Simulation summary

* B19 MoPt, +1.5% biaxial strain in the (010) plane: MACE-MPA-0 (machine-learned potential) mean atomic volume 16 A^3/atom
* Cd4CsP3 in P4/mmm: r²SCAN mean atomic volume 26 A^3/atom
* SrRu2As2 in I4/mmm: r²SCAN mean atomic volume 20 A^3/atom
* Pd2Te2Zr in I-42d: r2SCAN+rVV10 mean atomic volume 25 A^3/atom
* LiBrO4·3H2O in P63mc: r2SCAN+D4 mean atomic volume 9 A^3/atom; vs lab value: volume 9.84 Å³/atom (296 K, diffraction)
* Lu5Pt2In in I4/mcm: r²SCAN mean atomic volume 24 A^3/atom
* rutile O2Ru, at 6 GPa: PET-OMAD-S (machine-learned potential) mean atomic volume 10 A^3/atom; vs lab value: O2Ru (P42/mnm) at ambient pressure: volume 10.46 Å³/atom (diffraction)
* LaRu2Si2 in I4/mmm: PET-OMAD-S (machine-learned potential) mean atomic volume 17 A^3/atom
* Rb2Ba2PI3 in R-3m: r2SCAN+rVV10 mean atomic volume 43 A^3/atom
* Mg3Sb2As4 in P-43m: r²SCAN mean atomic volume 28 A^3/atom
* Co2H13Mn2Rb2 in Imm2: r²SCAN mean atomic volume 9 A^3/atom
* Gd5Mo2O12 in C2/m: r²SCAN mean atomic volume 14 A^3/atom
* Hf6Ni16Si7 in Fm-3m: r²SCAN mean atomic volume 13 A^3/atom
* I4OTaTl in C2/m: r2SCAN+rVV10 mean atomic volume 32 A^3/atom
* C2CrMgO10Sr4 in C2: r2SCAN+U+rVV10 mean atomic volume 13 A^3/atom
* Cl3CsRb2 in I4/mmm: r2SCAN+rVV10 mean atomic volume 37 A^3/atom
* InNbO4 in Imm2: PBE mean atomic volume 21 A^3/atom; vs lab value: InNbO4 (P2/c): volume 11.96 Å³/atom (diffraction)
* C2RuTh2 in I4/mmm: r²SCAN mean atomic volume 18 A^3/atom
* hexagonal CdTe, at 3 GPa: rev-vdW-DF2 mean atomic volume 34 A^3/atom; vs lab value: CdTe (F-43m) at ambient pressure: volume 34.01 Å³/atom (diffraction)
* InO8PSi2 in I-4m2: vdW-DF-C09 mean atomic volume 10 A^3/atom
* Cu2LiZr in Fm-3m: r²SCAN mean atomic volume 15 A^3/atom
* La3InB in Pm-3m: PBE mean atomic volume 30 A^3/atom
* alpha-Sn, +1.5% biaxial strain in the (110) plane: GFN1-xTB (tight binding) mean atomic volume 35 A^3/atom; vs lab value: unstrained Sn (Fd-3m): volume 34.19 Å³/atom (diffraction)
* MgZnO2 in P4/mmm: PET-MAD-S 1.6 (machine-learned potential) mean atomic volume 10 A^3/atom
* TlAcTe2 in R-3m: r2SCAN+rVV10 mean atomic volume 40 A^3/atom
* hexagonal B2Ti, +2.4% uniaxial strain along [1-100]: PBEsol mean atomic volume 9 A^3/atom; vs lab value: unstrained B2Ti (P6/mmm): volume 8.59 Å³/atom (diffraction)
* fluorite-type In2Pt: PBE mean atomic volume 23 A^3/atom; vs lab value: volume 21.48 Å³/atom (diffraction)
* F6MoNaTl2 in Fm-3m: r2SCANh mean atomic volume 16 A^3/atom; vs lab value: volume 16.17 Å³/atom (diffraction)
* Cr3Mo4N8Ti in P3m1, at 8 GPa: r²SCAN mean atomic volume 9 A^3/atom
* LiYGe in P-62m: PBE mean atomic volume 21 A^3/atom
* KLi12NaS7 in I4mm: r2SCAN+rVV10 mean atomic volume 16 A^3/atom
* CrHO2 in R3m: PBE mean atomic volume 9 A^3/atom; vs lab value: volume 8.56 Å³/atom (300 K, diffraction)